In experiments on unstrained KTaO3 (Pm-3m), the smallest direct gap is 4.35 eV (single crystal, spectroscopic ellipsometry). DFT (PBEsol) predicts that KTaO₃ (Pm3̄m, No. 221) (-2% equibiaxial strain in (001)) has a computed smallest direct gap of 2.713 eV. phonons alone in r²SCAN, at 300 K gives Ru₂GaAl₂ (I4mm, No. 107) a mean free path of electrons at 300 K in r2SCAN of 17.9 nm. Experimentally, SnS2 (P-3m1) has an electron mobility of 50 cm²/(V s) (single crystal), an electron mobility of 46 cm²/(V s) (single crystal, 298 K, n-type, vapor transport, annealed 500 C in sulfur) and an electron mobility of 18 cm²/(V s) (Hall mobility, n-type). PBEsol on HSE06 bands + SOC gives 2H-SnS2 (P-3m1) an electron mobility at 300 K (mean over directions) of 76.19 cm²/(V s), an electron mobility at 300 K (in the basal plane) of 81.08 cm²/(V s), an electron mobility at 300 K (along c) of 66.42 cm²/(V s), a hole mobility at 300 K (mean over directions) of 15.78 cm²/(V s), a hole mobility at 300 K (in the basal plane) of 5.763 cm²/(V s) and a hole mobility at 300 K (along c) of 35.83 cm²/(V s). DFT (r2SCAN) gives Sr2MnZrO6 (Fm-3m) a magnetisation of 0.00 T. DFT (r2SCAN) gives Li₄NpZrN₄ (P3̄m1, No. 164) a formation energy of -1.2 eV per atom. DFT (PBE) predicts that BaGdAuTe₃ (Cmcm, No. 63) has a largest atomic moment of 6.89 μB, a magnetisation of 0.00 T and a lead of parallel spins over the best other order of -4 meV per magnetic atom. DFT (PBEsol) predicts that breithauptite (NiSb) (P6₃/mmc, No. 194) has a resistivity from phonons at 300 K (in the basal plane) of 8.170 μΩ cm, a resistivity from phonons at 300 K (along c) of 10.64 μΩ cm, an electron-phonon coupling constant λ of 0.291 and an electrons' mean free path at 300 K of 11.90 nm. r²SCAN+rVV10 gives Li6GeSi (P21/m) a formation energy of -0.3 eV per atom. As measured, ZnGa2GeN4 (alloy, P63mc) has a band gap of 3.02 eV. r²SCANh predicts that ZnGa₂GeN₄ (I4̄, No. 82) has a computed band gap of 2.8 eV. revPBE gives MgHgS2 (P-4m2) (-2% uniaxial strain along [001]) a mean electron effective mass of 0.17 electron masses. r²SCAN+rVV10, from the optical spectrum gives TlTe (Pm-3m) a plasma energy of the free electrons of 6.08 eV. DFT (LDA) gives WNbMo2 (P2/m) a density of states within about 0.2 eV of the Fermi level of 0.468 states/eV per atom and a mean Fermi velocity of 7.538 10⁵ m/s.